Computed values

VMo$_5$Al$_2$ in P$\bar{4}$m2 by r2SCAN => K$_0$ 228 GPa
BiSb$_2$Te$_3$ in P$\bar{3}$m1 by r2SCAN+rVV10 => frequency-pressure slope of the highest phonon mode 0.0 cm-1/GPa, Grüneisen parameter γ$_i$ of the highest-wavenumber mode -0.01, γ$_{min}$ for phonon modes with ω ≥ 50 cm-1 -0.01, elastic bulk modulus 30 GPa
Pt$_5$Cu$_7$ in Cm, (001) biaxial strain, ε = +1.5% by PBEsol => near-Fermi-level density of states (DOS, window half-width ≈ 0.4 eV) 0.649 states/eV per atom, strain energy 2.613 meV/atom, mean in-plane stress (negative in compression) 2.103 GPa
Fe7Co in R-3m, (0001) surface, ending in Fe over Co by r2SCAN => work function 4.09 eV
Zn0.5Cd0.5S0.8125Te0.1875/GaAs0.1875P0.375Sb0.4375 on Ge(110) by HSE06 + spin-orbit coupling => hole barrier from Zn$_{0.5}$Cd$_{0.5}$S$_{0.8125}$Te$_{0.1875}$ into GaAs$_{0.1875}$P$_{0.375}$Sb$_{0.4375}$ -1.308 eV, calculated band gap of Zn$_{0.5}$Cd$_{0.5}$S$_{0.8125}$Te$_{0.1875}$ 1.964 eV, calculated band gap of GaAs$_{0.1875}$P$_{0.375}$Sb$_{0.4375}$ 1.071 eV
Ba$_2$RhPdBi$_4$ in Amm2 by r2SCAN+rVV10 => EFG tensor eigenvalue V$_{zz}$ for Rh -0.46 ×10²¹ V/m², EFG asymmetry (Rh) 0.91, EFG tensor eigenvalue V$_{zz}$ for Pd 1.53 ×10²¹ V/m², EFG asymmetry (Pd) 0.65, Pd quadrupolar coupling constant C$_Q$ (absolute value) 24.4 MHz, highest-frequency Pd NQR line 6.83 MHz
Y2Au3Al5 in Ibam by r2SCAN => modulus of rigidity (G) 46 GPa, Young's modulus E 120 GPa
Ag$_2$GaAlTe$_4$ in I$\bar{4}$, gallium-site silicon by r2SCAN+rVV10 with HSE06 band edges (remark: further charges may be stable) => (+/-) transition level above the valence band 1.22 eV, (+/-) transition level below the conduction band 0.42 eV
La3YO in Pm-3m by r2SCAN+rVV10 => real part of the dielectric function at 633 nm -16, imaginary permittivity ε″ at 633 nm 20
YbNiCu$_4$ in F$\bar{4}$3m by r2SCAN => electron occupation of the 3d subshell per copper atom 9.7, occupied Cu 3d band centre relative to E$_F$ -3.27 eV
junction between PbZr$_{0.75}$Ti$_{0.25}$O$_3$ and KTa$_{0.25}$Sb$_{0.75}$O$_3$ on PbZr$_{0.75}$Ti$_{0.25}$O$_3$(001) by a dielectric-dependent hybrid + spin-orbit coupling => hole barrier from PbZr$_{0.75}$Ti$_{0.25}$O$_3$ into KTa$_{0.25}$Sb$_{0.75}$O$_3$ 1.287 eV, calculated band gap of PbZr$_{0.75}$Ti$_{0.25}$O$_3$ 3.235 eV, calculated band gap of KTa$_{0.25}$Sb$_{0.75}$O$_3$ 2.300 eV
KGaGeS$_4$ in I$\bar{4}$, using the KGaSnS$_4$ cell parameters by MACE-MPA-0 (machine-learned potential) => min. optical phonon freq. at Γ (imag. as negative) 70.70 cm⁻¹
PrCd$_3$P$_3$ in P6$_3$/mmc by r2SCAN => K$_0$ 68 GPa
SrFe$_2$As$_2$ (Sr-122) in I4/mmm by PBE+D3 => atomic volume 18.0 Å3/atom; vs experiment: volume 19.04 Å³/atom (diffraction)
double perovskite strontium aluminum tantalate in Fm$\bar{3}$m by r2SCAN => modulus of rigidity (G) 120 GPa, Young's modulus E 297 GPa
MnFe$_3$CoPd$_2$Ni in C2/m by r2SCAN (remark: doubtful: it includes the strain energy of another functional's geometry) => enthalpy of mixing ΔH$_{mix}$ from the I4/mmm end members Fe$_4$CoPd$_2$Ni and Mn$_4$CoPd$_2$Ni 54.21 meV/atom
Sr$_2$La$_6$Cu$_7$FeO$_{20}$ in Pm by r2SCAN+U => C11 192 GPa, C12 102 GPa, C13 128 GPa, C22 291 GPa, C23 102 GPa, C33 193 GPa
RbCuMnTe$_2$ in I$\bar{4}$m2 by HSE06 => calculated minimum direct band gap 2.60 eV, calculated band-gap energy (incl. SOC) 2.43 eV
Rb$_3$IrO$_4$ in I4/mmm, oxygen-site chlorine, x_Cl = 25% by r2SCAN (remark: doubtful) => unit-cell edge length c 8.381 Å
Yb$_2$Pt in Pnma by r2SCAN => D(E$_F$) 0.68 per eV per atom
Ag$_2$Sn in I4/mmm by r2SCAN => EFG tensor eigenvalue V$_{zz}$ for Ag -3.78 ×10²¹ V/m², EFG asymmetry (Ag) 0.00, EFG tensor eigenvalue V$_{zz}$ for Sn -13.0 ×10²¹ V/m², EFG asymmetry (Sn) 0.00
BaAg$_2$GeSeS$_3$ in P1, conduction electrons by HSE06 + spin-orbit coupling => highest power factor normalised by the relaxation time at room temperature 4.3 ×10¹⁰ W/(m K² s), highest power factor normalised by the relaxation time at 600 K 13 ×10¹⁰ W/(m K² s), highest power factor normalised by the relaxation time at 900 K 24 ×10¹⁰ W/(m K² s)
NiCN$_2$ (nickel carbodiimide) in P6$_3$/mmc, (10$\bar{1}$0) slab, CN$_2$-terminated, with 2 Ni beneath, from the bulk band edges by r2SCAN => surface IP 5.90 eV
RbSnGeSiP$_3$ in Pnma by r2SCAN+rVV10 => magnetic moment 0.00 μ_B/atom
BaMg2Ti2O7 in Imm2, (110) surface, ending in half a plane of O over MgO, from the bulk band edges by r2SCAN => conduction band minimum below the vacuum level 3.68 eV
LaAlV2O8 in P-3m1 by r2SCAN => K$_0$ 117 GPa
Tl$_4$CrBr$_7$ in C2/m by r2SCAN+U+rVV10 => Cr atomic magnetic moment μ(Cr) 3.08 μB
TlNpSn$_2$Cl$_8$ in P$\bar{1}$ by r2SCAN+U => average partial charge on thallium by Bader partitioning 0.79 e, average partial charge on neptunium by Bader partitioning 2.13 e, average partial charge on tin by Bader partitioning 1.35 e, average partial charge on chlorine by Bader partitioning -0.70 e
CoSn(SO$_4$)$_2$ in P$\bar{1}$ by r2SCAN+U => modulus of rigidity (G) 29.7 GPa, Young's modulus E 76.4 GPa, negative ratio of transverse to axial strain 0.29, mass density 3.92 g cm⁻³, hydrostatic bulk modulus 52.5 GPa, A$_U$ 0.91
LaPbBi$_2$ in P4/mmm by LDA (remark: doubtful) => near-Fermi-level density of states (DOS, window half-width ≈ 0.2 eV) 0.591 states/eV per atom, ⟨v$_F$⟩ 6.971 10⁵ m/s
AlB2-type tantalum diboride by r2SCAN => average Bader volume per Ta atom 11.3 Å³, average Bader volume per B atom 8.0 Å³
Zn$_3$Al$_5$ in P$\bar{1}$ by r2SCAN => bandwidth of hyperbolic dispersion 0.00 eV, average interband dielectric loss factor ε″ over the 800–2500 nm band 120